Computed values

orthorhombic TaAg3Te2Se2 (Cmm2, #35), p-type transport / r2SCAN with spin–orbit coupling / S (300 K, doping 1e+18 cm⁻³): 411 μV K⁻¹ / S (300 K, doping 1e+19 cm⁻³): 220 μV K⁻¹ / S (300 K, doping 1e+20 cm⁻³): 83 μV K⁻¹ / S (300 K, doping 1e+21 cm⁻³): 49 μV K⁻¹
monoclinic barium gold phosphide Ba6AuP3 (P2_1/m, #11) / r2SCAN+rVV10 / distance to the convex hull: 71 meV per atom / cohesive energy per atom: 3.81 eV per atom / density: 4.80 g/cc / formation enthalpy with spin-orbit coupling: -1.034 eV per atom
Cr4ZrSe8 (P-3m1) / HSE06 hybrid DFT / calculated VBM–CBM gap: 0.00 eV
tetragonal Ba2Pd intermetallic (I4/mmm, #139), on the lattice of Sr2Pd / GGA-PBEsol / softest optical mode frequency at q = 0 (negative if unstable): 45.13 cm⁻¹
orthorhombic scandium iron germanide Sc6Fe2Ge (Immm, #71) / r2SCAN meta-GGA / saturation magnetization: 0.11 T / spin polarisation at the Fermi level: -18 %
P42/mnm TaO2(110) on Pnma Ca3SiO(110) / r2SCAN+rVV10 (remark: this method failed a lab check: work of separation) / W_sep: 1.91 J/m2
orthorhombic GaSeBr (Pmn2_1, #31) / r2SCAN meta-GGA / bandgap (r2SCAN, SOC not included): 2.65 eV
Rb3SbF6 (R3), O substituting for F (site 1 of 2), 1 in 24 / HSE06 hybrid DFT / calculated largest gap near E_F: 2.344 eV / calculated HOMO-LUMO gap: 1.595 eV / total spin magnetic moment of the cell: 1 μB / largest local magnetic moment (spin contribution): 0.399 μB
trigonal GeSi6C (P3m1, #156), +1.5% biaxial strain in the (0001) plane, other dimensions held / r2SCAN meta-GGA / calculated VBM–CBM gap: 0.00 eV
orthorhombic AgCuAu2Sn2 intermetallic (Immm, #71), +2% uniaxial strain along [100] / SCAN / density of states within about 0.2 eV of the Fermi energy: 0.310 states/eV per atom
Pm-3n Mo3Ga(100) on Fm-3m TaC(100) / r2SCAN+rVV10 / W_sep: 2.94 J/m2 / minimum distance across the interface d_min: 2.03 Å / Φ(Mo3Ga) − Φ(TaC): 0.348 eV
orthorhombic potassium phosphide K4P3 (Cmcm, #63) / HSE06 with spin–orbit coupling / intrinsic conductivity normalised by the relaxation time τ at 300 K: 49 ×10¹⁸ per Ω m s / intrinsic conductivity normalised by the relaxation time τ at 600 K: 49 ×10¹⁸ per Ω m s / intrinsic conductivity normalised by the relaxation time τ at 900 K: 48 ×10¹⁸ per Ω m s
triclinic CuSrAsF7 (P-1, #2) / r2SCAN meta-GGA / formation enthalpy: -2.69 eV per atom
orthorhombic TlH3S (Pmc2_1, #26) / r2SCAN+rVV10 / in-plane electron mass: 0.46 mₑ / electron density-of-states effective mass: 0.86 mₑ / N_c at 300 K: 2e+19 per cm³ / CB1–CB2 separation: 0.00 eV / hole effective mass m_h*: 0.99 mₑ / in-plane effective mass of holes: 0.74 mₑ
triclinic Ag3As2O8 (P1, #1) / r2SCAN meta-GGA / calculated VBM–CBM gap: 0.42 eV
cubic Cu(111)/cubic V(100) junction / r2SCAN+rVV10 / W_sep: 3.37 J/m2 / minimum distance across the interface d_min: 2.39 Å / Φ(Cu) − Φ(V): 1.18 eV
orthorhombic Sc4SeS3 (Cmmm, #65) / r2SCAN meta-GGA / VLT (10 nm film): 66 % / spectral extent of optical hyperbolicity: 0.00 eV / average imaginary part of the interband relative permittivity (800–2500 nm): 27
hexagonal AlN(10-10)/tetragonal BaS3(001) junction / r2SCAN+rVV10 / W_sep: 0.917 J/m2 / minimum distance across the interface d_min: 1.79 Å / interface dipole Δ: -0.727 eV
tetragonal Zr6RuIr intermetallic (I4/mmm, #139), ruthenium-99 Mössbauer spectra / r2SCAN meta-GGA / Ru isomer shift relative to Ru metal: -0.10 mm/s / Ru quadrupole interaction eQV_zz: -0.21 mm/s / main component V_zz of the EFG tensor at Ru: -2.66 ×10²¹ V/m² / EFG asymmetry (Ru): 0.00
tetragonal EuSrI2F2 (P4mm, #99) / r2SCAN+rVV10 / average QTAIM atomic volume of Sr: 17.8 Å3 / average QTAIM atomic volume of Eu: 19.6 Å3 / average QTAIM atomic volume of I: 45.8 Å3 / average QTAIM atomic volume of F: 13.7 Å3
cubic TaNaO3 / PET-OMat-S (machine-learned potential) / volume per atom: 12.6 Å³/atom; vs expt.: volume 12.15 Å³/atom (diffraction)
monoclinic MgRhSn3 intermetallic (C2/m, #12) / r2SCAN meta-GGA / formation enthalpy: -0.24 eV per atom
monoclinic La2PNSe4 (P2_1, #4) / r2SCAN+rVV10 / volume per atom: 23.4 Å³/atom
tetragonal Co4Pd6Pt4Be intermetallic (I4/mmm, #139) / GGA-PBEsol / formation enthalpy: -0.12 eV per atom
crystalline Mo3TiC4/amorphous Al2O3 interface / r2SCAN meta-GGA (remark: a learned potential made the glass; this method failed its lab check) / effective work function: 4.259 eV
Cs3GaF7 (P4/mbm) / r2SCAN meta-GGA / magnetic moment: 0.09 Bohr magnetons per atom
orthorhombic tungsten arsenide WAs2(0 1 0) surface (Cmc2_1, #36), 5.9 Å film / MS-B86bl (remark: doubtful: it includes the strain energy of another functional's geometry) / surface energy σ: 0.88 J/m2
tetragonal SnAl4SiTe2 (I-4, #82), +2% biaxial strain in the (001) plane, other dimensions held / r2SCAN meta-GGA / energy relative to the unstrained structure: 7.937 meV per atom / half-trace of the in-plane stress tensor (compression negative): 2.162 GPa
tetragonal mercury zinc telluride HgZn4Te5 (I-4m2, #119), at 2 GPa / HSE06 hybrid DFT / softest optical mode frequency at q = 0 (negative if unstable): 25.72 cm⁻¹
triclinic C12H16N6NiO2S2 (P-1, #2) / r2SCAN+rVV10 / width of the fully spin-polarized energy window below the VBM: 0.00 eV / CBM offset between the two spin channels: 0.03 eV
tetragonal copper manganese telluride Cu4MnTe4 (I-42m, #121) / r2SCAN meta-GGA / G-modulus: 20.9 GPa / E: 55.8 GPa / negative ratio of transverse to axial strain: 0.33 / density: 6.47 g/cc / bulk modulus: 56.3 GPa / A_U: 0.55
tetragonal indium aluminum antimonide InAlSb2 (P-4m2, #115), indium monovacancy / r2SCAN+rVV10 with HSE06 band edges / zero-phonon transition energy for hole capture by the q = -3 defect: 0.81 eV / relaxation energy for hole capture in charge state -3: 0.10 eV / mean energy of the phonons coupled to hole capture by a centre of charge -3: 20 meV / lower-bound estimate of the Huang–Rhys parameter S for hole trapping in charge state -3: 4.9 / classical activation barrier to radiationless hole capture at a centre of charge -3: 1.27 eV / photoluminescence peak energy for radiative recombination of a valence-band hole with the defect in charge state -3: 0.71 eV